Calculated properties

Pr$_2$Rh$_3$Ge (R$\bar{3}$m) was studied in r2SCAN, where its plasma frequency equals 4.52 eV, its rms Fermi velocity equals 5.34 ×10⁵ m/s, its resistivity times mean free path equals 13.3 ×10⁻¹⁶ Ω m², its lowest plasma frequency equals 3.93 eV, its highest plasma frequency equals 5.51 eV and its resistivity times mean free path along best axis equals 9.41 ×10⁻¹⁶ Ω m².
Ti$_2$TaRu (Ama2) was studied in MGGAC, where its density of states within about 0.2 eV of the Fermi level equals 0.940 states/eV per atom.
Mg2CrWO6 (P1) was studied in r2SCAN+U, where its highest phonon frequency equals 806 cm-1, its highest longitudinal phonon frequency at gamma equals 803 cm-1, its mean phonon frequency equals 392 cm-1, its Debye temperature of the mean phonon frequency equals 753 K, its widest phonon gap equals 56 cm-1 and its zero point energy equals 73.0 meV/atom.
Within r2SCAN+U+rVV10, Mn$_3$(SeO$_3$)$_4$ (P$\bar{1}$) is found to have a shear modulus of 16 GPa and a Young's modulus of 41 GPa.
Titanium incorporated on the tantalum sublattice in Ta$_2$O$_3$(TeO$_3$)$_2$ (P2$_1$/c) (4e (0.37, 0.0, 0.6)) was studied in r2SCAN with HSE06 band edges, where its zero phonon line (electron capture at charge 0) equals 3.63 eV, its relaxation energy (electron capture at charge 0) equals 1.32 eV, its mean phonon energy (electron capture at charge 0) equals 60 meV, its classical barrier to nonradiative capture (electron capture at charge 0) equals 1.01 eV, its emission peak if radiative (electron capture at charge 0) equals 2.31 eV and its emission width at 300 K (electron capture at charge 0) equals 0.73 eV.
The (010) surface of Sr2SnO2S2 (C2/m) (9.5 Å film) was studied in TASK, where its surface electron affinity equals 0.5 eV.
Within r2SCAN, YSc$_2$In (P4/mmm) is found to have a bulk modulus of 57 GPa.
Within r2SCAN, CsCaP$_3$O$_9$ (Pnma) is found to have an elastic constant (C11) of 33.9 GPa, an elastic constant (C12) of 27.4 GPa, an elastic constant (C13) of 26.1 GPa, an elastic constant (C22) of 82.5 GPa, an elastic constant (C23) of 27.2 GPa and an elastic constant (C33) of 75.3 GPa.
Within r2SCAN+rVV10, Tl3MnPu2Se6 (C2/m) is found to have a calculated whole band gap of the insulating spin of 1.69 eV.
Sr$_2$RhPtSn$_4$ (Amm2) was studied in r2SCAN, where its reflectance (450 nm) equals 44 %, its reflectance (550 nm) equals 43 %, its reflectance (633 nm) equals 43 % and its reflectance (650 nm) equals 43 %.
Ta2BeP (P21/m) was studied in r2SCAN, where its plasma frequency equals 4.95 eV, its rms Fermi velocity equals 5.41 ×10⁵ m/s, its resistivity times mean free path equals 12.2 ×10⁻¹⁶ Ω m², its lowest plasma frequency equals 3.99 eV, its highest plasma frequency equals 5.43 eV and its resistivity times mean free path along best axis equals 10.6 ×10⁻¹⁶ Ω m².
Rb$_2$CaCuCl$_5$ (Cmc2$_1$) was studied in HSE06, where its calculated band gap equals 4.1 eV.
Within r2SCAN, Pt4Cu3 (R3) is found to have an interband ε2 (3 eV) of 12 and an interband ε2 (5 eV) of 5.2.
Within r2SCAN, WRu$_6$Al$_5$ (Cmmm) is found to have an elastic Debye temperature of 513.5 K.
LaRuSb$_3$ (Pbcm) was studied in r2SCAN+rVV10, where its nearest neighbours (Ru–Sb) equals 2.69 Å, its nearest neighbours (Sb–Sb) equals 3.04 Å and its nearest neighbours (La–Sb) equals 3.28 Å.
cesium hexachlororhenate (Fm$\bar{3}$m) was studied in r2SCAN+rVV10, where its mean field temperature equals 15 K, its Curie Weiss temperature equals -44 K, its magnon bandwidth equals 5.1 meV and its fastest magnon speed equals 3.9 km/s. In the lab, it shows a Curie-Weiss temperature of -45.5 K (by SQUID magnetometry, on a polycrystalline sample).
Within r2SCAN, Ga2Al4O9 (P-3c1) is found to have a magnetic moment of 0.0 μB/atom.
Within r2SCAN, Zr$_4$Ta$_4$Ag$_3$Au (I4mm) is found to have a density of 11.62 g/cm³, a mean distance to the nearest neighbour of 2.868 Å, a lattice constant a of 4.858 Å, a lattice constant c of 19.49 Å, a mean distance from Ag to its 14 nearest neighbours of 3.102 Å and a mean distance from Au to its 14 nearest neighbours of 3.097 Å.
Within r2SCAN, Zr$_3$Ni$_3$Bi$_4$ (I$\bar{4}$3d) is found to have an electron effective mass of 0.57 m_e.
LaSnF7 (P21/c) was studied in r2SCAN, where its mean Bader charge (La) equals 2.44 e, its mean Bader charge (Sn) equals 2.87 e and its mean Bader charge (F) equals -0.76 e.
Within PBEsol, Cs2NaSmCl6 (Fm-3m) (at 6 GPa) is found to have a lattice constant a of 10.12 Å, a density of 4.177 g/cm³, a mean distance to the nearest neighbour of 2.717 Å, a shortest distance from Cl to its first shell of neighbours of 2.492 Å, a longest distance from Cl to its first shell of neighbours of 2.569 Å and a change in volume of -16.49 %. Experiment gives Cs2NaSmCl6 (cubic elpasolite, Fm-3m) at ambient pressure a = 10.834 Å (300 K).
CaYPtSi3 (Imm2) was studied in r2SCAN (remark: metallic, and in good metals electrons carry most of the heat), where its bulk over shear modulus equals 2.21, its longitudinal sound speed equals 5.26 km/s, its transverse sound speed equals 2.79 km/s, its mean sound speed equals 3.12 km/s, its Debye temperature equals 344 K and its minimum lattice thermal conductivity equals 0.83 W/(m K).
Within r2SCAN, SrPdF$_5$ (C2/c) is found to have a nearest neighbours (Pd–F) of 1.93 Å and a nearest neighbours (Sr–F) of 2.37 Å.
Ag$_2$Al$_2$Te$_3$Se (C2) was studied in HSE06 with spin-orbit coupling where it matters, averaged at 300 K, over all directions, where its mean hole mass in HSE06 equals 0.53 mₑ.